Crystal & Space group & Case & Functional & Atomic volume [Å³/atom] & expt. \\
\hline
D022 TaAl3 & I4/mmm & - & DFT-PBE & 15.9 & volume = 15.75 Å³/atom (293 K, diffraction) \\
niobium ruthenium carbide Nb2RuC & P6_3/mmc & - & DFT-PBEsol & 13.5 & - \\
N1 O1 U1 & R-3m & - & DFT-PBEsol & 12.2 & - \\
hcp Li & P63/mmc & -1.5% uniaxial strain along [0001] & PET-MAD-S 1.6 (machine-learned potential) & 20.9 & unstrained Li (P63/mmc): volume = 21.34 Å³/atom (78 K, diffraction) \\
cobalt platinum oxide CoPtO3 & C2/m & - & r²SCAN+U & 10.7 & - \\
potassium tantalum oxide KTaO3 & Pm-3m & +1.2% (001) biaxial strain & PET-OMat-S (machine-learned potential) & 13.3 & unstrained KTaO3 (Pm-3m): volume = 12.69 Å³/atom (298 K, diffraction) \\
Ge2 P2 Se6 & Pc & - & r²SCAN+rVV10 & 25.5 & - \\
Hf1 S3 Se2 & P2_1/m & - & r²SCAN+rVV10 & 23.4 & - \\
potassium copper gold arsenide K3CuAu2As2 & C2/m & - & r²SCAN+rVV10 & 25.6 & - \\
Br2 Cs1 F1 & P4/mmm & - & rev-vdW-DF2 & 32.8 & - \\
Br4 Ge5 Te3 & Imm2 & - & optB86b-vdW & 28.8 & - \\
cubic Mg2Si & - & -1.5% axial strain in the [001] direction & PET-OMat-S (machine-learned potential) & 21.3 & unstrained Mg2Si (Fm-3m): volume = 21.22 Å³/atom (diffraction) \\
manganese antimonide MnSb & Cmcm & - & DFT-PBEsol & 18.3 & MnSb (P63/mmc): volume = 21.42 Å³/atom (diffraction) \\
cesium palladium hydride Cs3PdH3 & P4/mmm & - & DFT-r2SCAN & 28.9 & - \\
calcium zinc phosphide CaZn2P2 & P-3m1 & - & DFT-PBEsol & 18.5 & volume = 19.31 Å³/atom (diffraction) \\
Ag1 Li2 P1 S4 & I-42m & - & DFT-r2SCAN & 19.9 & - \\